Within r²SCAN, Lu2Zr3Pt3 (Cmcm) is found to have a ρ of 12.18 g/cm3, an atomisation energy per atom of 6.34 eV per atom and a N(EF) of 1.043 per eV per atom.
Within r²SCAN, NiSi2 (Fm-3m) (-2.25% uniaxial strain along [001], other dimensions held) is found to have an electrical resistivity at 300 K of 11.2 micro-ohm cm. Experimentally, unstrained NiSi2 (Fm-3m) has a resistivity of 50 μΩ cm (approximate value, silicide formed at 750 C).
Ca2YO3 (C2/m) was studied in r²SCAN, where its volume equals 13.7 Å^3/atom.
CdInAlTe4 (Pc) was studied in r²SCAN, where its E_form equals -0.55 eV per atom.
Within DD-r2SCANH with spin-orbit coupling, Ba2Pb2Al2O7 (P-3m1) is found to have a minimum direct energy gap less the fundamental gap with the dielectric-dependent hybrid DD-r²SCANH of 0.39 eV.
Within the Hubbard-I limit (on PBEsol, with multiplets scaled as the lanthanides' are), USeS (Pnma) is found to have a f-ion valence in the Hubbard-I approximation of 4 and an energy to transfer an electron from the valence band to the f shell (Hubbard-I) of 0.8 eV.
CsLaCdTe3 (Cmcm) was studied in r²SCAN, where its E_form equals -1.39 eV per atom.
Within PBEsol, CoTe2 (cobalt ditelluride) (Pnnm) is found to have a volume of 21.2 Å^3/atom. As measured, it has a volume of 21.60 Å³/atom (diffraction).
Ag3(SeO4)Cl (P-43m) was studied in r²SCAN, where its volume equals 16.4 Å^3/atom.
Within PBEsol, TiWN (P4/nmm) is found to have a lowest ω_opt(Γ) (< 0 if imaginary) of 63.93 cm^-1.
Within PBE, rock-salt zirconium carbide (at 2 GPa) is found to have a DOS within ~0.2 eV of EF of 0.153 states/eV per atom, a ⟨vF⟩ of 5.615 10⁵ m/s, an intraband plasma frequency ωp (isotropic average) of 3.165 eV and a direction-averaged resistivity scaling figure of merit (ρ0λ) of 31.33 10⁻¹⁶ Ω m².
Within r²SCAN, AuMo2S4Br (Pmm2) is found to have a ρ of 5.59 g/cm3, an energy relative to competing phases of 20 meV atom⁻¹ and an atomisation energy per atom of 4.23 eV per atom.
BaCO3 (P63mc) (gap: HSE06) was studied in the Bethe-Salpeter equation (on r2SCAN's bands), where its BSE-calculated electron–hole binding energy of the lowest-lying spin-singlet exciton equals 2.139 eV, its first bright exciton energy above S1 equals 1573 meV, its first bright exciton's total oscillator strength equals 0.84 per nm³, its f_osc (first bright exciton, optimal polarization) equals 1.3 per nm³ and its energy of the lowest singlet exciton relative to the lowest triplet equals 227.3 meV.
Cs2CuH3 (P6_3/mmc) was studied in HSEsol, where its volume equals 24.1 Å^3/atom.
SiBr2Cl4 (C2) was studied in r2SCAN+rVV10, where its ρ equals 2.43 g/cm3 and its atomisation energy per atom equals 2.89 eV per atom.
YRh3Al (Pm-3m) was studied in PBEsol, where its VRH Poisson's ratio equals 0.368.
Within r²SCAN, Co5Pt (P4/mmm) is found to have a volume of 11.7 Å^3/atom.
Within HSE06, RbFeMo2O8 (rubidium iron molybdate) (P-3m1) is found to have a computed Eg^dir of 3.94 eV and a ρ of 3.53 g/cm3.
Within r²SCAN, TmRh2P2 (P-3m1) is found to have an E_form of -1.22 eV per atom.
Li4Ag2In (Fmm2) was studied in PBEsol, where its volume equals 17.7 Å^3/atom.
rock-salt hafnium nitride (Fm-3m) (+1.6% uniaxial strain along [110], other dimensions held) was studied in PET-OMat-S (machine-learned potential), where its lowest ω_opt(Γ) (< 0 if imaginary) equals 455.3 cm^-1.
TlFeO2 (R32) was studied in HSE06, where its magnetization M equals 0.00 μ_B/atom.
Within r2SCAN+U, Ra2FePdO6 (P2/c) (species: O2, start: crystal) is found to have a first-step weight loss due to O2 release of 1.1 %.
K2BiRuO6 (R-3) was studied in r²SCAN, where its magnetization M equals 0.00 μ_B/atom.
Within r2SCAN with spin-orbit coupling, by independent particles and with the shift to HSE06's gap, at 589 nm, Hg6(PF6)Te4F3 (R3) (gap: HSE06, wavelength: 589, thickness: 500) is found to have a n(589 nm) with SOC (for ħω < direct Eg) of 2.12 and a birefringence at 589 nm (if below the direct band gap, with SOC) of 0.014.
Within HSE06, K2MnO2 (Ibam) is found to have a largest local moment of 3.96 μB, a net magnetization of 0.00 T and a lowest energy among non-FM spin configurations, referenced to FM of -149 meV per magnetic atom.
Within LDA, a 2D slab of InGaS2 (R3m) (2 layers) (remark: doubtful) is found to have a surface ionization potential (IP) of 6.41 eV.
Tl2PtBr4 (Cmmm) was studied in HSE06, where its computed Eg^dir equals 2.26 eV.
ZnO (zinc oxide) (+3.6% biaxial strain in the (0001) plane, other dimensions held) was studied in PBEsol, where its hole conductivity effective mass (directional harmonic mean) equals 0.365 m0 and its average in-plane normal stress (+ tensile, − compressive) equals 10.29 GPa. As measured, unstrained ZnO (wurtzite, P63mc) has a hole mass of 0.59 m_e.
Within PET-OMAD-S (machine-learned potential), TaW3 (Cmmm) is found to have a bulk modulus of 262 GPa.
Within PBEsol, PdTe2 (palladium ditelluride) (P-3m1) (remark: without LO-TO splitting) is found to have a highest-frequency Γ mode without LO–TO splitting of 185 cm^-1.
Within r²SCAN, Hf2MoGe2 (P4/mbm) (no spin) is found to have a ρ of 11.44 g/cm3, an atomisation energy per atom of 5.89 eV per atom and a N(EF) of 0.269 per eV per atom.